{"compound": "AlIn3N3As", "space_group": "Pm, No. 6", "method": "SOGGA11", "mean atomic volume [Å³ per atom]": 17.8}
{"compound": "Zn30OTe24S5", "space_group": "P1, No. 1", "method": "HSEsol", "mean atomic volume [Å³ per atom]": 25.7}
{"compound": "Rh2Ag3", "space_group": "R-3m", "system": "at 4 GPa", "method": "DFT-PBEsol", "mean atomic volume [Å³ per atom]": 14.9}
{"compound": "Ga3BN4", "space_group": "Cm, No. 8", "method": "DFT-HSE06", "mean atomic volume [Å³ per atom]": 9.9}
{"compound": "Nb2UK3O9", "space_group": "P-3m1, No. 164", "method": "r2SCAN+U", "mean atomic volume [Å³ per atom]": 13.8}
{"compound": "Ta2Al", "space_group": "I4/mmm", "method": "DFT-PBEsol", "mean atomic volume [Å³ per atom]": 17.0}
{"compound": "Hg3ZnS2Se2", "space_group": "C2, No. 5", "method": "MACE-MPA-0 (machine-learned potential)", "mean atomic volume [Å³ per atom]": 27.0}
{"compound": "ZnCd5S2Te4", "space_group": "P3m1", "method": "DFT-PBEsol", "mean atomic volume [Å³ per atom]": 29.9}
{"compound": "Mn2P4O13", "space_group": "P21/c, No. 14", "method": "r2SCAN+U", "mean atomic volume [Å³ per atom]": 12.3}
{"compound": "Mg3KRb2H9", "space_group": "R-3m, No. 166", "method": "DFT-r2SCAN", "mean atomic volume [Å³ per atom]": 14.8}
{"compound": "Ti2BO", "space_group": "Cmcm, No. 63", "method": "DFT-r2SCAN", "mean atomic volume [Å³ per atom]": 10.0}
{"compound": "LiGeNbO5", "space_group": "P21/c, No. 14", "method": "r2SCAN+rVV10", "mean atomic volume [Å³ per atom]": 12.5, "measured": "LiGeNbO5 (Pnma): volume 12.18 Å³/atom (diffraction)"}